VNi7Ge2 [No. 139] by MACE-MPA-0 (machine-learned potential) -> volume 12.7 Å³ per atom
Y2AcS4 [Cmcm] by r2SCAN -> volume 24.8 Å³ per atom
VMoNi4 [Pmmn], 2 + 2 superlattice by r²SCAN+rVV10 -> volume 11.5 Å³ per atom
Ca3IrCu2 [Pnma] by r2SCAN -> volume 23.9 Å³ per atom
Nb4MoRh [No. 10] by r2SCAN -> volume 16.8 Å³ per atom
SrO2 [Immm] by BEEF-vdW -> volume 16.0 Å³ per atom [measured: SrO2 (I4/mmm): volume = 13.76 Å³/atom (diffraction)]
InAl(BO3)2 [No. 148] by HSE06 -> volume 9.1 Å³ per atom
BaSr11Fe8O24 [No. 99] by r²SCAN+U -> volume 14.0 Å³ per atom